Calculated properties

| crystal | space group | system | method | cell volume per atom [Å³ per atom] | observed |
|---|---|---|---|---|---|
| ScOCl | R-3m | - | DFT (r2SCAN) | 16.9 | - |
| CaGe(BO3)2 | R-3 | - | DFT (r2SCAN) | 10.0 | - |
| monoclinic Ba3Hg2Sb4 | C2/m, #12 | - | r2SCAN+rVV10 | 34.5 | - |
| orthorhombic CoFeAlO4 | Imma, #74 | - | PBE+U | 10.4 | - |
| orthorhombic V3ClF5 | Cmmm, #65 | - | DFT (r2SCAN) | 13.6 | - |
| fluorite-type PtGa2 | Fm-3m, #225 | external pressure of 6 GPa | DFT (PBE) | 17.3 | PtGa2 (Fm-3m) at ambient pressure: volume = 17.21 Å³/atom (diffraction) |
| monoclinic KCuFe2O4 | C2/m, #12 | - | DFT (r2SCAN) | 15.9 | - |
| YAlN2 | P3m1 | -1.5% biaxial strain in the (0001) plane | DFT-LDA | 13.6 | - |